When unstrained CuAlO2 (R-3m) is measured, the static permittivity is 5.5 (single crystal, along c, polarized infrared reflectance). With DFT (PBEsol), we obtain for 3R-CuAlO<sub>2</sub> (+2% biaxial strain parallel to (10-10)) a static k value of 9.8.
Calculations on Sn(100) on Mo-ended MoC(0001) (tungsten carbide structure) with r²SCAN+rVV10 yield an interfacial work of separation of 3.17 J/m2, a work of adhesion (capped at twice the metal surface energy) of 1.19 J/m2, a Young's contact angle of 0 deg and an interfacial distance of 2.35 Å.
With r²SCAN+rVV10, we obtain for 2H-TaSe<sub>2</sub> (P6<sub>3</sub>/mmc, hexagonal) a sliding energy barrier of 1.60 meV/Å² and a sliding energy barrier (higher value if there are two interlayer gaps) of 1.60 meV/Å².
With r²SCAN+rVV10, we obtain for C<sub>2</sub>H<sub>8</sub>CuMoN<sub>2</sub>O<sub>4</sub> (P2<sub>1</sub>/c, monoclinic) a total magnetic moment per atom of 0.06 Bohr magnetons per atom.
With PET-OMat-S (machine-learned potential), we obtain for SrCaIr2Si2 (P4mm) an elastic stiffness c44 of 33.63 GPa, a polycrystalline Poisson's ratio ν (Hill average) of 0.177, a v<sub>L</sub> (polycrystal) of 3.881 km s⁻¹, an isotropic aggregate V<sub>S</sub> of 2.430 km s⁻¹ and a θ<sub>D</sub> from elastic constants of 285.1 K.
With HISS, we obtain for Ag<sub>3</sub>Hg<sub>2</sub>In<sub>3</sub>Te<sub>4</sub>Se<sub>4</sub> (P2, monoclinic) a harmonic average of the effective mass of holes over crystal directions of 0.213 m₀ and an enthalpy of mixing ΔH<sub>mix</sub> from the P-4 end members Ag<sub>3</sub>Hg<sub>2</sub>In<sub>3</sub>Te<sub>8</sub> and Ag<sub>3</sub>Hg<sub>2</sub>In<sub>3</sub>Se<sub>8</sub> of 13.17 meV per atom.
With optPBE-vdW, we obtain for Sc<sub>4</sub>SnO<sub>2</sub>Se (P-6m2, hexagonal) a calculated bandgap of 0.00 eV.
With r²SCAN+rVV10, we obtain for a-Ga<sub>5</sub>Se<sub>81</sub>S<sub>14</sub> (remark: a learned potential made the glass) a ρ of 3.976 g/cm^3, a Young's modulus of elasticity of 12.117 GPa, a mean coordination number ⟨r⟩ of 2.130, an average bond length of 2.333 Å and an E<sub>form</sub> of 0.020 eV atom⁻¹.
Measurements on MnTiO3 (R-3) find a highest zone-centre phonon of 684 cm⁻¹ (ilmenite, ceramic, 300 K, Raman spectroscopy). Calculations on pyrophanite (MnTiO3) (R-3) with r²SCAN0 (remark: without LO-TO splitting) yield an ω<sub>max</sub>(Γ) of 722 cm⁻¹.
With r²SCAN+rVV10, we obtain for the W(110) [Pm-3n]/CdZnTe<sub>2</sub>(112) [P-4m2] [zincblende (110)] interface (remark: this method failed a lab check: work of separation) an interfacial work of separation of 2.18 J/m2.
Calculations on the neutral Sc vacancy (V<sub>Sc</sub>) in ScInN<sub>2</sub> (P-4m2, tetragonal) (32-atom simulation cell, with respect to the elemental phases) with HSE06 hybrid DFT (remark: doubtful: it includes the strain energy of another functional's geometry) yield an E<sub>form</sub> of 10.36 eV.
Calculations on Ti<sub>3</sub>Pt<sub>2</sub>Si (P4/mmm, tetragonal) with PET-OMat-S (machine-learned potential) yield a ΔE<sub>f</sub> of -0.79 eV atom⁻¹.
When SrI2 (Pbca) is measured, the formation enthalpy is -570 kJ/mol (298 K). Calculations on SrI<sub>2</sub> (Pnma, orthorhombic) with r2SCAN meta-GGA yield a ΔE<sub>f</sub> of -1.96 eV atom⁻¹.
Calculations on Pm-3m HfIr3(110) on F-43m ZnS(110) with r²SCAN+rVV10 yield a minimum interfacial distance of 2.23 Å and an interfacial dipole shift of 0.0377 eV.
With HSE06 hybrid DFT, we obtain for Na<sub>2</sub>Mn(CO<sub>3</sub>)<sub>2</sub> (R-3, rhombohedral) a maximum absolute local magnetic moment on Mn (atomic-sphere integration) of 4.29 μB.
With r2SCAN meta-GGA, we obtain for Ti<sub>2</sub>Fe<sub>3</sub>Zn (P6<sub>3</sub>/mmc, hexagonal) a CIE L* of 81, an a* of -1, a b* coordinate in CIELAB colour space of 1 and a C* value in CIELAB color space of 2.
Calculations on LaIr<sub>4</sub>Ge<sub>2</sub> (P4<sub>2</sub>/mnm, tetragonal) with r2SCAN meta-GGA yield a CIE L* of 78, an a* of -1, a b* coordinate in CIELAB colour space of -1 and a C* value in CIELAB color space of 1.
With r2SCAN meta-GGA, we obtain for YAlGeO<sub>5</sub> (Pbam, orthorhombic) a total magnetic moment per atom of 0.00 Bohr magnetons per atom.
Calculations on a B antisite on the Ge site (B<sub>Ge</sub>) in Sr<sub>3</sub>Ge<sub>2</sub>B<sub>6</sub>O<sub>16</sub> (P-1, triclinic) with HSE06 hybrid DFT (remark: further charges may be stable) yield a (0/+1) level relative to the valence band maximum of 0.64 eV, a (0/+1) level's depth below the conduction band minimum of 5.97 eV, a (-1/0) level relative to the valence band maximum of 1.17 eV and a (-1/0) level's depth below the conduction band minimum of 5.44 eV.
With a hybrid's calculation of manganese's light (HSE06 ΔSCF on r²SCAN+U's structure, scaled to measurement), we obtain for CTGS (Ca<sub>3</sub>Ga<sub>3</sub>TaSi<sub>2</sub>O<sub>14</sub>) an emission energy E<sub>em</sub> of Mn²⁺ of 2.098 eV.
With r²SCAN+rVV10 shifted to the HSE06 gap, we obtain for Cs<sub>3</sub>Sb<sub>2</sub>Br<sub>9</sub> (P-3m1, trigonal) a refractive index extrapolated to infinite wavelength of 2.18, an electronic dielectric constant of 4.77, a n(589 nm) of 2.44, a birefringence Δn at long wavelengths of 0.008, a birefringence Δn at 589 nm of 0.018 and an energy at which direct absorption first reaches 1 per micrometre of 2.43 eV.
With r2SCAN meta-GGA, we obtain for Ba8Zn2Ga (C2/m) a V/N of 44.7 Å³/atom.
Calculations on the ZnTe(110) [F-43m]/TbNiSb(110) [F-43m] interface with r²SCAN+rVV10 yield an interfacial work of separation of 1.58 J/m2, a minimum interfacial distance of 2.64 Å and an interfacial dipole shift of 0.46 eV.
With r2SCAN meta-GGA, we obtain for Zr<sub>3</sub>InN (P4/mbm, tetragonal) a minimum Zr–N interatomic distance of 2.22 Å and a minimum Zr–In interatomic distance of 3.00 Å.
With r2SCAN meta-GGA, we obtain for a neutral N vacancy in DyUN2 (R-3m) (N-rich) an E<sub>form</sub> of 4.64 eV.
With r²SCAN+rVV10, we obtain for W2MoTe4Se2 (P-6m2) a principal component of the electric field gradient at the selenium site of -11.3 ×10²¹ V/m² and an electric field gradient asymmetry η at the selenium nucleus of 0.00.
Calculations on N incorporated on the O sublattice (N<sub>O</sub>) in double perovskite Ba<sub>2</sub>MgMoO<sub>6</sub> with r²SCAN with HSE06 band edges (remark: further charges may be stable) yield a (+2/+3) level's depth below the conduction band minimum of 2.85 eV.
Calculations on Hf<sub>2</sub>ZnC (R-3m, rhombohedral) with r2SCAN meta-GGA yield a minimum Hf–C interatomic distance of 2.27 Å and a minimum Hf–Zn interatomic distance of 2.90 Å.
Calculations on BaTe<sub>2</sub> (I4/mcm, tetragonal) with HSE06 hybrid DFT yield a calculated smallest valence-to-conduction band separation at the same k-point of 1.95 eV, a calculated fundamental gap including spin–orbit effects of 1.06 eV and a calculated direct band gap with SOC of 1.86 eV.
With r2SCAN meta-GGA, we obtain for VFe<sub>5</sub>Si<sub>4</sub> (P4/mmm, tetragonal) a ΔE<sub>f</sub> of -0.23 eV atom⁻¹.
Calculations on Hf<sub>2</sub>Zr<sub>2</sub>NbS<sub>10</sub> (P3m1, trigonal) (at 1.5 GPa) with r²SCAN+D3(BJ) yield an a-axis length of 3.570 Å, a unit cell dimension c of 28.49 Å, a mass density of 5.031 g/cm^3, an average nearest-neighbour interatomic distance of 2.525 Å, a shortest Nb nearest-neighbour distance of 2.509 Å and a longest Nb–neighbour distance in the first coordination sphere of 2.509 Å.
With r2SCAN meta-GGA, we obtain for Hg<sub>3</sub>Cd<sub>2</sub>S<sub>5</sub> (R-3m, rhombohedral) a ΔE<sub>f</sub> of -0.29 eV atom⁻¹.